DFT results

Crystal, Symmetry, System, Method, Remark, Result, experiment
Cu3Au-type Ir₃Hf, -, "(110) slab, terminated by a half layer of Ir, with HfIr beneath", r2SCAN meta-GGA, -, mean of the two principal surface stresses (tension positive) 2.1 N/m, -
hexagonal Ga₂Co₃Sr, "P6/mmm, hexagonal", -, r2SCAN meta-GGA, -, reflectance (λ = 450 nm) 39 %; reflectance (λ = 550 nm) 48 %; reflectance (λ = 633 nm) 56 %; reflectance (λ = 650 nm) 56 %, -
tetragonal Cs₂SI₄, "I4/mmm, tetragonal", -, r2SCAN meta-GGA, -, calculated band gap 1.8 eV, -
rhombohedral PuNd₆O₁₂, "R-3, rhombohedral", -, r2SCAN meta-GGA, -, volume per atom 16 Å³/atom, -
Sr2Rh3AgSb4, P-4m2, -, r2SCAN meta-GGA, -, C_abs/V of a small sphere in water (400–700 nm) 29 μm²/μm³; C_abs/V of a small sphere in water (700–1350 nm) 7.7 μm²/μm³, -
orthorhombic CoCs₃Cl₅, "Pnma, orthorhombic", -, r2SCAN+U+rVV10, the magnetic order is undecided, largest site-resolved magnetic moment 2.57 Bohr magnetons; saturation magnetisation μ_0M_s 0.00 T; energy advantage of parallel spin alignment over the best alternative arrangement 0.0 meV per magnetic atom, "CoCs3Cl5 (tetragonal, I4/mcm): ordered moment 3.2 μB (for Co, neutron diffraction)"
Sr4TaVO8, Cmmm, -, r2SCAN+U, -, crystal density 5.98 g/cm³, -
monoclinic CuAg₂Br₆, "P2₁/c, monoclinic", -, r2SCAN+U+rVV10, -, magnetization M 0.0 μB per atom, -
CdI2-type MnI₂, -, -, rev-vdW-DF2, in its own antiferromagnetic order, magnetization M 0.0 μB per atom, -
triclinic PdLaF₆, "P-1, triclinic", -, r2SCAN meta-GGA, -, mean Bader charge on lanthanum atoms 2.43 e; mean Bader charge on palladium atoms 1.62 e; mean Bader charge on fluorine atoms -0.68 e, -
monoclinic TaMg₂N₃, "C2/c, monoclinic", -, r2SCAN meta-GGA, -, calculated band gap 2.0 eV, -
rhombohedral Zn₂NiSr, "R3m, rhombohedral", cell parameters taken from SrNiCu₂, PET-OMat-S (machine-learned potential), -, minimum optical phonon frequency ω_min at the Γ point (imaginary modes negative) 83.61 cm⁻¹, -
triclinic SnKS₃, "P-1, triclinic", -, r2SCAN+rVV10, -, heat of formation -0.8 eV atom⁻¹, -
trigonal Sr₃P₂, "P-3m1, trigonal", "neutral xenon at an interstitial site, 30-atom simulation cell, P-rich chemical potentials", WC, doubtful: it includes the strain energy of another functional's geometry, E_f 2.2 eV, -
akimotoite (MgSiO₃), "R-3, rhombohedral", vacant silicon site, r2SCAN with HSE06 band edges, further charges may be stable, "ZPL (e⁻ capture at q = -3) 3.06 eV; relaxation energy for electron capture in charge state -3 1.54 eV; average phonon energy for electron capture in charge state -3 82 meV; lower bound on the electron–phonon coupling strength (Huang–Rhys S) for electron capture at defect charge -3 18.9; classical electron capture barrier for charge state -3 0.37 eV; free-to-bound emission peak (radiative electron capture, initial q = -3) 1.52 eV", -
"largely disordered CdW/a-HfSiO₄ interface, with 4.5 O/nm² at the interface", -, -, r2SCAN with HSE06 band edges, a learned potential made the glass; doubtful, barrier height Φ_Bp 4.165 eV, -
orthorhombic perovskite TiCdO₃, "Pnma, orthorhombic", -, r2SCAN meta-GGA, -, calculated band gap 2.6 eV, "band gap 2.8 eV (powder, diffuse reflectance)"
YMn2Pd8, C2/m, -, r2SCAN meta-GGA, -, heat of formation -0.5 eV atom⁻¹, -
a-Al₀.₆₃Hf₀.₁₅Zr₀.₁₅Y₀.₀₇O₀.₈₂₅N₀.₅₅, -, -, r2SCAN+rVV10, a learned potential made the glass; this method failed its lab check; its conductivities tend to be low, "thermal conductivity (Allen-Feldman, 100 K) 0.404 W/(m·K); thermal conductivity (Allen-Feldman, 150 K) 0.606 W/(m·K); thermal conductivity (Allen-Feldman, 200 K) 0.762 W/(m·K); thermal conductivity (Allen-Feldman, 250 K) 0.878 W/(m·K); thermal conductivity (Allen-Feldman, 400 K) 1.08 W/(m·K); thermal conductivity (Allen-Feldman, 500 K) 1.14 W/(m·K)", -
Y2(CN2)3, C2/m, "Si on N's site, site 4i at 0.31 0 0.67, in equilibrium with the phases into which the crystal would decompose", r2SCAN with HSE06 band edges, further charges may be stable, formation energy ΔE_f with the Fermi level at the center of the bandgap 7.08 eV, -
orthorhombic Ni₃O₄, "Cmmm, orthorhombic", transition: Néel, "HSE06 fit to orders, Monte Carlo", -, antiferromagnetic ordering temperature T_N by HSE06 total-energy mapping 275 K, -
monoclinic WZnO₄, "P2/c, monoclinic", -, G0W0 with the Bethe-Salpeter equation (from r2SCAN), -, calculated E_g^opt (G0W0+BSE) 4.13 eV; lowest direct exciton energy (G0W0+BSE) 4.13 eV; calculated binding energy of the exciton associated with the optical gap 0.46 eV, -
orthorhombic Pt₄RhFe₃, "Pmma, orthorhombic", -, r2SCAN meta-GGA, -, Fe spin moment magnitude (with SOC) 3.32 Bohr magnetons; Rh spin moment magnitude (with SOC) 0.64 Bohr magnetons; Pt spin moment magnitude (with SOC) 0.36 Bohr magnetons; total spin moment M_spin with spin–orbit coupling (SOC) 11.55 μB per formula unit, -
cubic perovskite MgRbCl₃, -, "neutral magnesium self-interstitial, 40-atom host supercell, chemical potentials taken from the elemental phases", r2SCAN+rVV10, -, E_f 4.4 eV, -